{"compound": "fcc calcium", "system": "-4.5% biaxial strain in the (001) plane", "method": "PBE+D3(BJ)", "mean atomic volume [Å³ per atom]": 38.5, "experiment": "unstrained Ca (Fm-3m): volume = 43.93 Å³/atom (298 K, diffraction)"}